Calculated properties

- ordered Sn0.25Si0.75 (P3m1), ε_biax = +1% in the (0001) plane: LAK calculated Eg 0.49 eV
- ScHgCsTe3 (Cmcm): HSE calculated Eg 1.51 eV
- BeLiAs (P4/nmm): DD-r2SCANH with spin-orbit coupling calculated Eg 1.82 eV
- TlKO (C2/m): r²SCAN calculated Eg 1.50 eV
- Cu2BaS2 (P-3m1): HSE calculated Eg 1.79 eV; vs experiment: Cu2BaS2 (phase not stated): band gap 2.3 eV
- Ti2ZrNbN4 (P4/mmm): r²SCAN calculated Eg 0.00 eV
- SbCO2I3 (R32): HSE calculated Eg 0.00 eV
- ThLiNSe (P4/nmm): an optimally tuned hybrid with spin-orbit coupling calculated Eg 3.01 eV
- P4N4Cl8 (P-4): r2SCAN+D4 calculated Eg 4.56 eV
- K4I3F (Pm-3m): GGA-PBEsol calculated Eg 3.73 eV
- vacancy-ordered double perovskite cesium hexabromoplatinate(IV), start: r²SCAN: GW (G0W0@r2SCAN) calculated Eg 3.53 eV; vs experiment: optical gap 1.88 eV (powder)
- ordered Zn0.25Hg0.75Se (P-43m): HSE calculated Eg 0.48 eV